Task: estimate the HSE06 hybrid DFT result for a random alloy of Y1.792Sc0.208O3 (Ia-3).
Answer: theoretical energy gap including spin-orbit interaction 5.65 eV and theoretical lowest direct bandgap 5.73 eV

Q: What does RS-DDH give for CH3SiNO (Pnma) ((001) in-plane biaxial strain of +2%, no out-of-plane cell relaxation)?
A: The theoretical bandgap is 9.41 eV.

Task: estimate the r2SCAN meta-GGA result for SrMoO3 (P4/mmm).
Answer: AFM ordering temperature (TN) 583 K, MFA critical temperature Tc 766 K, spin-wave bandwidth 308 meV, highest magnon speed 110 km/s and spin-wave velocity along the slowest direction 52 km/s

Q: What does r2SCAN meta-GGA give for V8Al4CN3 (P-3m1)?
A: The mean net atomic charge of V from Bader analysis is 0.96 e, the mean net atomic charge of Al from Bader analysis is -0.21 e, the mean net atomic charge of C from Bader analysis is -1.75 e and the mean net atomic charge of N from Bader analysis is -1.70 e.

Task: estimate the r2SCAN with HSE06 band edges result for O(i) in ZnO (P6_3mc).
Answer: lattice relaxation energy for electron capture by the +1 charge state 0.27 eV, avg. phonon energy (e⁻ capture at q = +1) 80 meV, classical barrier for nonradiative electron capture in the +1 charge state 1.54 eV, PL peak position for radiative electron capture by the +1 charge state 1.29 eV and PL band width W(300 K) for electron capture by the +1 state 0.36 eV

Q: What does HSE12 give for TiTaIrNi5 (Pmm2)?
A: The theoretical bandgap is 0.00 eV.

Task: estimate the r2SCAN+rVV10 result for C12H15NO (P2_1).
Answer: modulus of elasticity in shear 5.3 GPa, Young's modulus E 13.9 GPa, Poisson's ratio 0.30, mass density 1.29 g cm⁻³, bulk modulus (K) 11.5 GPa and universal anisotropy index A^U 0.68

Q: What does r2SCAN with HSE06 band edges give for C on As's site in MgGeAs2 (I-42d)?
A: The trap level Et − Ev (0/-1) is 0.03 eV and the trap depth Ec − Et (0/-1) is 1.48 eV.

Task: estimate the r2SCAN and r2SCAN+rVV10 result for BaAl4Se7 (Pc).
Answer: ion-clamped dielectric constant 5.33, phonon contribution to the static permittivity 6.94, index of refraction 2.31, double refraction 0.044, sub-bandgap reflectance 0.156 and clamped-ion polarisability 44.3 Å³ per formula unit

Task: estimate the r2SCAN+rVV10 result for C10H19NO6 (P1).
Answer: average volume per atom 7.5 Å^3/atom
Experimentally, C10H19NO6 (P1) has a volume of 7.78 Å³/atom (120 K, diffraction).

Task: estimate the r2SCAN meta-GGA result for FeMoN2 (P63/mmc).
Answer: principal EFG component Vzz at the N site -0.73 ×10²¹ V/m², asymmetry parameter of the electric field gradient at N 0.00, absolute value of eQV_zz/h at the nitrogen nucleus 0.360 MHz and highest zero-field quadrupole resonance frequency of the N nuclei 0.270 MHz

Task: estimate the r2SCAN meta-GGA result for Sr2Mg6In3 (P-62m).
Answer: DOS at EF 0.54 per eV per atom

Q: What does PET-MAD-S 1.6 (machine-learned potential) give for Cd3MgS3Se (P4/mmm) (remark: without LO-TO splitting)?
A: The highest optical phonon frequency at Γ is 258 cm⁻¹.

Task: estimate the r2SCAN+DMFT at 600 K with J = 0.5 eV and a fixed double counting result for Mo2Fe3Si (P63/mmc) (j: 0.5, double counting: fixed, bands: r2scan, kelvin: 600).
Answer: percentage of magnetic-ion-derived states at the poorer edge of the DMFT gap Eg, reported as 0 if Eg is zero or set by a wide band 0.00 %

Q: What does r2SCAN meta-GGA give for Sr3YbRhO6 (R-3c) (temperature: 600 K)?
A: The wavenumber below which modes carry 50% of the heat in a polycrystal with 100 nm grains is 76 cm⁻¹ and the wavenumber below which modes carry 90% of the heat in a polycrystal with 100 nm grains is 196 cm⁻¹.

Task: estimate the r2SCAN+U result for Tl4V3F10 (I4/mmm).
Answer: E above hull 12 meV atom⁻¹, mass density 7.20 g cm⁻³ and E_form (SOC) -2.475 eV atom⁻¹

Q: What does r2SCAN+rVV10 give for Rb2NaAlAs2 (Ibam)?
A: The phonon free energy Fph(50 K) is 26 meV atom⁻¹, the phonon free energy Fph(100 K) is 20 meV atom⁻¹, the phonon free energy Fph(200 K) is -4 meV atom⁻¹, the phonon free energy Fph(298 K) is -40 meV atom⁻¹, the phonon free energy Fph(600 K) is -191 meV atom⁻¹ and the phonon free energy Fph(1000 K) is -452 meV atom⁻¹.

Q: What does r2SCAN meta-GGA give for the (01-15) IrCu3 surface (R-3m)?
A: The surface energy per unit area is 1.83 J/m2.

Q: What does r2SCAN + SOC give for wurtzite-stannite Ag2ZnGeS4 (remark: The undoped crystal's own electrons and holes change the coefficient by 10 μV/K or more up to 10¹⁸ per cm³ at 900 K, and the second set's often at heavier doping and lower temperature too. Those values hang on the gap, and on giving electrons and holes the same relaxation time. r2SCAN usually makes a gap too narrow. HSE06 gives these bands a gap of 1.89 eV)?
A: The Seebeck coefficient α at 900 K without doping is -480 uV/K.

Q: What does r2SCAN meta-GGA give for Ca3Ag2Sn4 (C2/m)?
A: The bare Drude plasma energy is 3.68 eV, the smallest principal value of unscreened ħω_p is 2.25 eV, the lowest plasmon excitation energy is 12.18 eV, the solar absorptance at zero transmittance is 52 %, the light transmittance τv of a 10 nm layer is 23 % and the spectral width of the hyperbolic regime is 0.12 eV.

Task: estimate the r2SCAN meta-GGA result for SrLa2RhO6 (P2_1/c).
Answer: elastic stiffness C46 10.3 GPa

Q: What does r2SCAN meta-GGA give for V2Sn (I4/mmm)?
A: The frequency of the lowest Γ-point optical mode (negative values denote imaginary frequencies) is 182.5 cm⁻¹.

Q: What does r2SCAN meta-GGA give for MgSc2SnO6 (R3)?
A: The n (E ⊥ c) is 2.014 and the nc is 1.961.

Q: What does r2SCAN meta-GGA give for Sc4FeGa12 (Im-3m)?
A: The plasma frequency is 3.95 eV, the root mean square (RMS) electron velocity on the Fermi surface is 5.63 ×10⁵ m/s, the ρ0λ product is 19.3 ×10⁻¹⁶ Ω m² and the current spin polarisation P is -19 %.